First-principles data

formula & symmetry & case & measured & theory & remark & E$_{f}$ [eV atom⁻¹] \\
\hline
CsRbMgCdSb2 & Pm & 2 + 2 superlattice & - & HSE06 & - & -0.6 \\
Sr(NH$_{3}$)$_{2}$I$_{2}$ & C2/m & - & - & r2SCAN+rVV10 & - & -0.8 \\
magnesium silver antimonide & I$\bar{4}$c2 & - & - & r2SCAN & - & -0.3 \\
CaY$_{3}$Ga$_{8}$ & R3m & - & - & PET-OMAD-S (machine-learned potential) & - & -0.6 \\
CsCl-type HfRu & - & - & formation enthalpy = -183.6 kJ/mol (calorimetry) & PBE+D3 & - & -0.8 \\
double perovskite strontium aluminum niobate & - & - & - & revPBE+D3 & - & -3.0 \\
Co$_{2}$Pt$_{5}$Ni$_{5}$ & C2/m & - & - & HSE06 & doubtful: it includes the strain energy of another functional's geometry & -0.3 \\
Cs$_{2}$LiIrBr$_{6}$ & P$\bar{3}$m1 & - & - & r2SCAN+rVV10 & - & -1.4 \\
Co2Rh9Ir & P4/mmm & - & - & r2SCAN & - & 0.0 \\
CaHfSiGeO$_{7}$ & P1 & - & - & PBEsol & - & -2.9 \\
Ba$_{2}$Zn$_{2}$Ge & C2/c & - & - & HSE06 & - & -0.3 \\
Sr$_{3}$Sc$_{2}$(SeO$_{3}$)$_{6}$ & R$\bar{3}$c & - & - & r2SCAN & - & -2.0 \\
TaMoRuPt & Pmmm & - & - & LDA & - & -0.4 \\
Fr4NpF10 & I4/m & - & - & r2SCAN+U & - & -3.0 \\
Rb$_{2}$NaCrOF$_{5}$ & Fmm2 & - & - & r2SCAN+U & - & -2.9 \\
TiMnNiAl & F$\bar{4}$3m & - & - & r2SCAN+rVV10 & doubtful: it includes the strain energy of another functional's geometry & -0.4 \\